DFT results

Hf₃Ag₂In₂ (C2/m) was studied in r2SCAN, where its net moment equals 0.00 μB/atom.
Within r2SCAN + spin-orbit coupling, electrons in LaAsTe (Pnma) (remark: The undoped crystal's own electrons and holes change the coefficient by 10 μV/K or more up to 10¹⁸ per cm³ at 300 K, up to 10¹⁹ at 600 K and up to 10²⁰ at 900 K, and the second set's often at heavier doping and lower temperature too. Those values hang on the gap, and on giving electrons and holes the same relaxation time. r2SCAN usually makes a gap too narrow. HSE06 gives these bands a gap of 0.39 eV) is found to have a Seebeck coefficient at 600 K (doping 1e+18 per cm³) of -43 μV/K, a Seebeck coefficient at 600 K (doping 1e+19 per cm³) of -178 μV/K, a Seebeck coefficient at 600 K (doping 1e+20 per cm³) of -140 μV/K and a Seebeck coefficient at 600 K (doping 1e+21 per cm³) of -62 μV/K.
Sr₂Pd₃O₈ (R-3m) (T/K = 600) was studied in r2SCAN, where its lattice thermal conductivity (a) equals 10 W/(m K), its lattice thermal conductivity (b) equals 10 W/(m K) and its lattice thermal conductivity (c) equals 6.8 W/(m K).
Experiment gives Zn0.75Mg0.25S (alloy, P63mc) a band gap of 3.95 eV (film, 300 K, optical transmission). Within MS2, MgZn₃S₄ (P-43m) is found to have a calculated band gap of 2.78 eV.
W vacancy in WS2 (P-6m2) (site 2h at 1/3 2/3 0.32, in the growth that favours it most) was studied in r2SCAN+rVV10 with HSE06 band edges (remark: further charges may be stable), where its formation energy with Fermi level at valence band top (charge +1) equals 4.25 eV, its formation energy with Fermi level at valence band top (charge 0) equals 4.15 eV, its formation energy with Fermi level at valence band top (charge -1) equals 4.61 eV and its formation energy with Fermi level at valence band top (charge -2) equals 5.63 eV.
Within r2SCAN+U and PBEsol+U, Sr₄Fe₂WMoO₁₂ (P-1) is found to have a static permittivity of 36.4.
Within r2SCAN+U, vanadium fluorophosphate (C2/c) (remark: the magnetic order is undecided) is found to have a net moment of 0.14 μB/atom.
TiTeHBr (R3m) was studied in HSE06+D3(BJ), where its lowest optical phonon at the zone centre (negative if imaginary) equals 115.8 cm⁻¹.